Computed values

AgPb2HgO6 (Cmmm) by r2SCAN => E_f -0.7 eV per atom
monoclinic BaSr₃Ti₄O₁₂ (Cm) by r2SCAN => computed E_g^dir 2.77 eV; vs observed: Ba0.25Sr0.75TiO3 (alloy, Pm-3m): band gap = 3.4 eV (film, UV-vis spectrophotometry)
hexagonal LaNiPH₂ (P6₃/mmc) by PBEsol, quasi-harmonic to first order => mean linear CTE (300–1000 K, PBEsol) 13.6 10⁻⁶/K, α_L (directional mean, 300 K, PBEsol) 11.4 10⁻⁶/K, average Grüneisen parameter at 300 K (PBEsol) 1.66, (∂P/∂T)_V at 300 K from PBEsol 3.60 MPa/K
trigonal Ba₃SrNb₂O₉ (P3̄m1), [11̄00]–[112̄0] shear strain: +2.25% by PBE => strain energy per atom 1.508 meV/atom, shear stress component 1.322 GPa
tetragonal zinc sulphide (ZnS) (P4₂/mnm) by r2SCAN+rVV10 => net magnetization 0.0 μB per atom
monoclinic MgTiNi₂Si₂ (P2₁/m) by r2SCAN => E_f -0.6 eV per atom
cubic Rb₂PtH₆ (Fm3̄m) by r2SCAN => ε_elec from r2SCAN 2.61
trigonal Cs₆PtS₂ (P3̄m1) by r2SCAN+rVV10 => mass per unit volume 4.49 g/cm^3, decomposition energy (negative if stable) 21 meV/atom, cohesive energy 2.75 eV per atom
niobium indium carbide MAX phase by r2SCAN, from the optical spectrum => intraband plasma frequency 4.24 eV
tetragonal CdSnS₂ (P4̄m2) by rev-vdW-DF2 => average volume per atom 30 Å3/atom
monoclinic Rb₃Mn₂As₂F₁₃ (C2/m) by r2SCAN+U => largest site-resolved magnetic moment 4.21 μ_B, net magnetization 0.00 T, energy gain of the FM state over the most stable alternative spin configuration -20 meV per magnetic atom
rhombohedral gallium(III) sulfide (Ga₂S₃) (R3̄c) by PBEsol => compression modulus 94 GPa; vs observed: Ga2S3 (Cc): bulk modulus = 47 GPa (powder, high-pressure X-ray diffraction)
cubic zinc selenide, +1% equibiaxial strain in (111) by PET-OMat-S (machine-learned potential) => average volume per atom 24 Å3/atom; vs observed: unstrained ZnSe (F-43m): volume = 22.55 Å³/atom (diffraction)
hexagonal TaVN₂ (P6̄m2) by PBEsol => wavenumber of the lowest-lying optical phonon at the Brillouin zone centre (negative if imaginary) 229.7 cm⁻¹
orthorhombic HfTi₃Mo₂ (Imm2) by PBE => shear elastic modulus 36 GPa, Young's modulus E 99 GPa
trigonal Cu₂Ag₇AuAlO₂ (P3m1) by r2SCAN+rVV10 => average volume per atom 14 Å3/atom
tetragonal Ba₃SnN (P4/mmm) by r2SCAN => E_f -0.7 eV per atom
cubic sodium hexafluoroantimonate (NaSbF₆) (Fm3̄m) by TPSS => average electron effective mass 0.98 mₑ
hexagonal NaMo₃S₆ (P6₃22) by r2SCAN => E_f -1.0 eV per atom
tetragonal BaHf₂N₃ (I4/mmm) by PBEsol => E_f -1.5 eV per atom
PaSiO4 (I41/amd) by r2SCAN => largest site-resolved magnetic moment 0.82 μ_B, net magnetization 0.00 T, energy gain of the FM state over the most stable alternative spin configuration -3 meV per magnetic atom
tetragonal AgRh (P4/mmm) by PBE (remark: doubtful) => net magnetization 0.3 μB per atom
RbAg3Cl4 (Pm-3m) by PBEsol => ε_∞ (isotropic average) 4.557, polarization-averaged long-wavelength refractive index 2.135, optical anisotropy Δn (n_e − n_o) 0.000
hexagonal YHTe (P6̄m2) by HSE06 with spin-orbit coupling => HSE06+SOC band gap indirectness (E_dir − E_g) 0.00 eV
hexagonal RbNbS₃ (P6₃mc) by r2SCAN+rVV10 => average volume per atom 26 Å3/atom
trigonal AlWCN (P3m1) by PBEsol => DOS near E_F (about ±0.2 eV) 0.243 states/eV per atom, average Fermi velocity 4.007 10⁵ m/s, VRH shear modulus G 67.96 GPa, Young's modulus (Voigt–Reuss–Hill average) 184.9 GPa, elastic stiffness constant C11 354.3 GPa, elastic stiffness constant C12 161.9 GPa
tetragonal KAlGe (P4/nmm) by PBEsol => E_f -0.2 eV per atom
TiTaO4 (I-4m2) by PBE => largest local magnetic moment (spin contribution) 0.644 μ_B
orthorhombic Si₂GeSn (Pmm2) by PBE0 (remark: doubtful: the step to a band edge, which was taken from another method's bands, may not hold here) => computed bandgap energy 1.3 eV
trigonal MoVC₂ (P3̄m1) by revPBE => E_f -0.1 eV per atom
tetragonal beryllium phosphide (Be₃P₂) (I4̄2d) by r2SCAN => computed E_g^dir 1.14 eV
monoclinic K₇Bi₉O₂₄ (Pm), ISPIN = 1 by r2SCAN => average volume per atom 15 Å3/atom